Calculated properties

Y₆RuBi₂ (P6̄2m, No. 189) by r²SCAN+rVV10 → magnetisation 0.13 T, spin polarisation at Fermi level 24 %
La₂Rh₃Sn (R3̄m, No. 166) by DFT-r2SCAN → width of hyperbolic range 0.00 eV, mean interband ε2 from 800 to 2500 nm 35
LaYPd₅Si₂ (P4/mmm, No. 123) by DFT-r2SCAN → permittivity at 633 nm (ε1) -2.0, permittivity at 633 nm (ε2) 29
CdZn3Se4 (P-43m), F on Se's site, in the growth that favours it most by r²SCAN with HSE06 band edges → formation energy with Fermi level at valence band top (charge +1) -0.15 eV, formation energy with Fermi level at valence band top (charge 0) 1.92 eV, formation energy with Fermi level at valence band top (charge -1) 3.44 eV
hexagonal YMO (P6₃cm, No. 185) by PBE0 → spin moment of Mn 3.24 μB [expt.: ordered moment 3.5 μB (hexagonal YMnO3 type, for Mn, neutron diffraction)]
rock salt hafnium mononitride by PET-OMAD-S (machine-learned potential) → volume 11.4 Å³ per atom [expt.: volume 11.53 Å³/atom (diffraction)]
MnCr2Se4 (Fd-3m) by r²SCAN and HSE06 → highest polar longitudinal frequency 288 cm-1
bismuth diselenide (BiSe₂) (C2/m, No. 12), As_{Se} center, site 4i at 0.39 0 0.93 by r²SCAN+rVV10 with HSE06 band edges → transition level above valence band (+3/-1) 0.39 eV, transition level below conduction band (+3/-1) 0.64 eV
cubic LaMg (100) on top of antifluorite sodium oxide (111) by r²SCAN+rVV10 with HSE06 band edges (remark: this method failed a lab check: a barrier's change between two metals on one substrate) → electron barrier 1.14 eV, hole barrier 2.45 eV
MgIn₂P₂ (R3̄m, No. 166) by PET-OMat-S (machine-learned potential) → energy of formation -0.28 eV per atom
Ca2MgAsN (P4/mmm) by DFT-r2SCAN → energy of formation -1.16 eV per atom
YNiSn (P-62m) by DFT-r2SCAN → states at the Fermi level per eV per atom of its element (Y 4d) 0.38, states at the Fermi level per eV per atom of its element (Ni 3d) 0.31, states at the Fermi level per eV per atom of its element (Sn 5s) 0.023, states at the Fermi level per eV per atom of its element (Sn 5p) 0.18
TiCoIrAl (F4̄3m, No. 216) by DFT-r2SCAN → energy of formation -0.90 eV per atom
Ca₄PtO₆ (R3̄c, No. 167), mobile electrons by r²SCAN + spin-orbit coupling → Seebeck coefficient at 300 K (doping 1e+18 per cm³) -715 μV/K, Seebeck coefficient at 300 K (doping 1e+19 per cm³) -517 μV/K, Seebeck coefficient at 300 K (doping 1e+20 per cm³) -325 μV/K, Seebeck coefficient at 300 K (doping 1e+21 per cm³) -153 μV/K
Li2In2GeS6 (Cc) by DFT-r2SCAN → largest Pockels coefficient 2.03 pm/V, largest n3r 21.3 pm/V, largest n3r over the permittivity along the field 2.08 pm/V
WIr2Co (Ama2) by DFT-HSE06 (remark: doubtful; without LO-TO splitting) → top optical phonon 267 cm⁻¹
LiPd₂Tl (I4/mmm, No. 139) by DFT-r2SCAN → mean Bader basin volume (Li) 3.4 Å³, mean Bader basin volume (Pd) 20.3 Å³, mean Bader basin volume (Tl) 20.5 Å³
Sr₂Pt₃InAl₄ (P4̄m2, No. 115) by DFT-r2SCAN → volume 20.6 Å³ per atom
Cs₂PtTeSe (Imm2, No. 44) by r²SCAN+rVV10 shifted to the HSE06 gap → calculated onset above band gap 0.66 eV, onset of direct absorption at 10 per μm 2.97 eV, direct absorption at 589 nm 0.00 per μm, efficiency of an ideal solar cell 0.5 μm thick by direct absorption 8.7 %
ordered Ga₀.₈Al₀.₂Sb (Imm2, No. 44) by DFT-r2SCAN (remark: without LO-TO splitting) → top optical phonon 319 cm⁻¹
CaAl2Si2-type BaMg₂As₂, Li_{Mg} center, in the growth that favours it most by r²SCAN+rVV10 with HSE06 band edges (remark: further charges may be stable) → formation energy with Fermi level in mid gap 0.25 eV
ScTiS (P4/nmm, No. 129) by DFT-r2SCAN → states at the Fermi level 0.22 per eV per atom
LaNiGa (P21/c) by DFT-r2SCAN → quadrupole coupling size (Ni) 37.1 MHz, highest NQR line (Ni) 18.6 MHz, field gradient Vzz (Ga) -8.44 ×10²¹ V/m², field gradient's asymmetry (Ga) 0.67, quadrupole coupling size (Ga) 34.9 MHz, highest NQR line (Ga) 18.7 MHz
Ir(HF2)F4 (C2/m) by r²SCAN+rVV10 → calculated least direct gap 0.53 eV, calculated band gap with spin-orbit coupling 0.49 eV
Y₂GaSi₂ (Immm, No. 71) by DFT-r2SCAN → states at the Fermi level per eV per atom of its element (Y 4d) 0.71, states at the Fermi level per eV per atom of its element (Ga 4s) 0.047, states at the Fermi level per eV per atom of its element (Ga 4p) 0.20, states at the Fermi level per eV per atom of its element (Si 3p) 0.21
Tl₄Ca₈FeTiNb₁₀O₃₉ (P1, No. 1) by r²SCAN+U → energy of formation -2.92 eV per atom
non-crystalline Ge–Te–S (23 at.% Ge, 41 at.% Te and 36 at.% S) by r²SCAN with HSE06's shift (remark: a learned potential made the glass) → refractive index at 1550 nm 3.224
Sr₃CuTa₂O₉ (C2/m, No. 12) by r²SCAN+U → quadrupole coupling size (Ta) 276 MHz, highest NQR line (Ta) 57.2 MHz
HfZrCSe (P6̄m2, No. 187) by DFT-r2SCAN → energy of formation -1.35 eV per atom
MgHf3N4 (Pm-3m), +3.6% shear strain between [001] and [110] by DFT-HSE06 → lowest optical phonon at the zone centre (negative if imaginary) 141.5 cm⁻¹
Ti₂V₂GeSi (P4mm, No. 99), Zr_{V} center, 1 in 8 by MS1 (remark: doubtful: it includes the strain energy of another functional's geometry) → substitution energy 1.04 eV
Li₂B₃O₄N (Cmc2₁, No. 36) by r²SCANh → net moment 0.00 μB per atom